{"formula": "Y2Ru2Ge", "sg": "Immm", "xc": "r²SCAN", "density [g/cm³]": 7.56, "energy above competing phases [meV/atom]": 110, "cohesive energy [eV/atom]": 5.46, "states at Fermi level [per eV per atom]": 0.62}
{"formula": "VZrTi2N2", "sg": "Amm2", "xc": "GGA-PBEsol", "energy of formation [eV per atom]": -1.28}
{"formula": "Mg2Zn3Se5", "sg": "I-4m2", "xc": "r²SCAN", "Fröhlich coupling α of the electrons": 0.52, "binding of the electrons' large polaron [meV]": 17.7, "Fröhlich coupling α of the holes": 1.26, "binding of the holes' large polaron [meV]": 43.4, "mean energy of the longitudinal polar phonons [meV]": 34, "electronic permittivity behind the polarons": 5.44}
{"formula": "RaAc2AgO5", "sg": "P4/mbm", "xc": "r²SCAN", "mass that the first step gives off as O2 [%]": 0.9}
{"formula": "LaRh2Ge7", "sg": "P4mm", "xc": "r²SCAN", "net moment [μB per atom]": 0.00}
{"formula": "Sr4As2O", "sg": "I4/mmm", "xc": "GGA-PBE", "lowest optical phonon at the zone centre (negative if imaginary) [cm⁻¹]": 28.50}
{"formula": "Ti2Ni2SnSb", "sg": "R3m", "xc": "r2SCAN+rVV10", "net moment [μB per atom]": 0.00}
{"formula": "VW3N4", "sg": "P-6m2", "xc": "GGA-PBEsol", "lowest optical phonon at the zone centre (negative if imaginary) [cm⁻¹]": 82.67}
{"formula": "khatyrkite (Al2Cu)", "xc": "GGA-PBEsol", "density of states within about 0.4 eV of the Fermi level [states/eV per atom]": 0.335, "shear modulus (Hill average) [GPa]": 43.43, "Young's modulus (Hill average) [GPa]": 115.0, "elastic constant C11 [GPa]": 182.5, "elastic constant C12 [GPa]": 77.27, "elastic constant C13 [GPa]": 66.07, "experiment": "shear modulus = 41.4 GPa (4.2 K, ultrasonic pulse-echo), Young's modulus = 105 GPa (body-centred tetragonal)"}
{"formula": "K4H3Cl", "sg": "Pm-3m", "xc": "PET-OMAD-S (machine-learned potential)", "energy of formation [eV per atom]": -0.63}
{"formula": "double perovskite Ca2FeOsO6", "case": "transition: Curie", "xc": "PBE force theorem, Monte Carlo", "Curie temperature by the force theorem [K]": 506, "experiment": "Curie temperature = 320 K"}
{"formula": "WSTe", "sg": "Cm", "xc": "PBE+D3(BJ)", "hole mass (harmonic mean over directions) [m_e]": 1.083}
{"formula": "Au3In", "case": "(100) film, about 7 Å thick, with Li for the outermost Au", "xc": "LDA", "work function [eV]": 3.43}
{"formula": "Cu2AlCrO4", "sg": "R-3m", "xc": "r2SCAN+U", "calculated band gap [eV]": 2.31, "experiment": "Cu2AlCrO4 (alloy, R-3m): smallest direct gap = 3.17 eV (film, transmittance)"}
{"formula": "NbFeSb", "sg": "F-43m", "xc": "r²SCAN", "lowest optical phonon at the zone centre (negative if imaginary) [cm⁻¹]": 209.2}
{"formula": "HfSI", "sg": "P42/mmc", "xc": "r2SCAN+rVV10", "volume [Å³ per atom]": 26.0}